Simulation summary

V2LiO4 (space group P2_12_12) by r2SCAN+U -> atomic volume 9.2 Å³ per atom [expt.: V2LiO4 (Fd-3m): volume = 10.00 Å³/atom (295 K, diffraction)]